VTi2WS8 in Cmm2, +2.4% equibiaxial strain in (001) by DFT-r2SCAN => mean atomic volume 19.4 A^3/atom
Ti2NH2 in P-3m1 by DFT-r2SCAN => mean atomic volume 8.0 A^3/atom
Al3Cu2 in P-3m1, +2% equibiaxial strain in (0001) by DFT-r2SCAN => mean atomic volume 15.0 A^3/atom
Mg3Sb2 in P-3m1, +3% equibiaxial strain in (0001) by DFT-r2SCAN => mean atomic volume 27.3 A^3/atom; vs expt.: unstrained Mg3Sb2 (P-3m1): volume = 26.18 Å³/atom (diffraction)
BePb3F8 in R3 by r2SCAN+rVV10 => mean atomic volume 15.7 A^3/atom
ScThSb in I4/mmm by DFT-r2SCAN => mean atomic volume 27.5 A^3/atom
CuGdBaTe3 in Cmcm by DFT-PBE => mean atomic volume 32.1 A^3/atom
PdCoAs in Pnma by PET-OMat-S (machine-learned potential) => mean atomic volume 13.8 A^3/atom